Simulation summary

With PBE against the same mixture, we obtain for tetragonal TiSiS in P4/nmm (compare: mixture) a PBE energy relative to the mixture of competing phases of 35 meV atom⁻¹. With PBE+D3(BJ), we obtain for a 2D sheet of monoclinic Hf₄ZrS₁₀ in C2/m (N = 2 layers) a cleavage energy E_cl of 0.42 J/m2. Calculations on tetragonal Pd₇InPo₂ in I4/mmm with DFT (r2SCAN) yield a mass density of 11.64 g/cm³, an energy above the lowest-energy combination of other phases of 3 meV atom⁻¹, an energy of cohesion of 3.87 eV/atom and a D(E_F) of 0.46 per eV per atom. Calculations on hexagonal WC in P-6m2 (+3% biaxial strain in the (0001) plane, other dimensions held) with DFT-PBEsol yield a ρ(300 K) of 14.5 μΩ-cm. Experiment gives unstrained WC (WC type, P-6m2) a resistivity of 19.2 μΩ cm. With r2SCAN+D3(BJ), we obtain for a 2D sheet of 2H-WSSe (N = 2 layers) a cleavage energy E_cl of 0.52 J/m2. With r2SCAN+rVV10, we obtain for cubic LiTl₂LaCl₆ in Fm-3m a computed energy band gap of 4.39 eV. Calculations on trigonal Mg₃As₂ with r2SCAN+rVV10 yield an electron effective mass for density of states calculations of 0.56 m₀, an electron effective mass in the lightest direction of 0.24 m₀, a maximum directional electron effective mass of 0.38 m₀, a CB to CB+1 separation ΔE at the CBM k-point of 3.79 eV, a hole density-of-states effective mass of 0.61 m₀ and a m_h* along the lightest direction of 0.13 m₀. With hybrid DFT (HSE06), we obtain for tetragonal InBr in P4/nmm a computed energy band gap of 1.52 eV. As measured, InBr (Cmcm) has a band gap of 2.13 eV (single crystal, 2 K, wavelength-modulated absorption). With DFT (r2SCAN), we obtain for rhombohedral ScTaN₂ in R-3m a cell volume per atom of 10.8 Å³/atom. With DFT-PBE, we obtain for orthorhombic KMgAlF₆ in Imma a mass density of 2.65 g/cm³, an energy above the lowest-energy combination of other phases of -3 meV atom⁻¹ and an energy of cohesion of 4.83 eV/atom. Calculations on monoclinic Nb₄Te₁₇I₄ in C2/c with r2SCAN+rVV10 yield a mass density of 5.85 g/cm³, an energy above the lowest-energy combination of other phases of 4 meV atom⁻¹ and an energy of cohesion of 3.38 eV/atom. Calculations on Rb2NiF5 in P4/mmm with DFT (r2SCAN) yield a mass density of 3.75 g/cm³, an energy above the lowest-energy combination of other phases of -17 meV atom⁻¹ and an energy of cohesion of 3.93 eV/atom.